Calculated properties

Q: What does r2SCAN + SOC give for Ni15PdSb4 (space group P4/mmm, No. 123)?
A: The total spin magnetisation (μ₀M_spin) is 0.08 T.

Q: What does r2SCAN + SOC give for CuMn4S8 (space group F-43m, No. 216)?
A: The total spin magnetisation (μ₀M_spin) is 0.65 T.

Q: What does r2SCAN + SOC give for Fe3Rh5 (space group Cmmm, No. 65)?
A: The total spin magnetisation (μ₀M_spin) is 1.43 T.

Task: estimate the r2SCAN + SOC result for Co3IrGa4 (space group I4/mmm, No. 139).
Answer: total spin magnetisation (μ₀M_spin) 0.06 T

Task: estimate the r2SCAN + SOC result for Ti3Mn2Ir (space group P4/mmm).
Answer: total spin magnetisation (μ₀M_spin) 0.10 T

Q: What does r2SCAN + SOC give for NiRh3Zn2 (space group Cmmm, No. 65)?
A: The total spin magnetisation (μ₀M_spin) is 0.35 T.

Task: estimate the r2SCAN + SOC result for TaNi8 (space group I4/mmm, No. 139).
Answer: total spin magnetisation (μ₀M_spin) 0.30 T

Q: What does r2SCAN + SOC give for Zr6Mn2Pt (space group Immm)?
A: The total spin magnetisation (μ₀M_spin) is 0.15 T.

Q: What does r2SCAN + SOC give for Ce2Co15Al2 (space group R-3m)?
A: The total spin magnetisation (μ₀M_spin) is 1.02 T.

Q: What does r2SCAN + SOC give for FeNi2B (space group Pnma, No. 62)?
A: The total spin magnetisation (μ₀M_spin) is 1.00 T.

Task: estimate the r2SCAN + SOC result for V6GaSi (space group Pm-3, No. 200).
Answer: total spin magnetisation (μ₀M_spin) 0.26 T

Q: What does r2SCAN + SOC give for LaMgCo2Ge2 (space group P4mm, No. 99)?
A: The total spin magnetisation (μ₀M_spin) is 0.20 T.

Task: estimate the r2SCAN + SOC result for Ca2Co5C4 (space group Fmmm, No. 69).
Answer: total spin magnetisation (μ₀M_spin) 0.08 T

Task: estimate the r2SCAN + SOC result for Cu2CoGa (space group P4/mmm).
Answer: total spin magnetisation (μ₀M_spin) 0.41 T

Task: estimate the r2SCAN + SOC result for MnCo3Zn2 (space group Cmmm, No. 65).
Answer: total spin magnetisation (μ₀M_spin) 1.22 T

In experiments on Ni0.5Pt0.5 (alloy, Fm-3m), the saturation moment per atom is 0.22 μB (average moment per atom).
Q: What does r2SCAN + SOC give for L10 NiPt?
A: The total spin magnetisation (μ₀M_spin) is 0.58 T.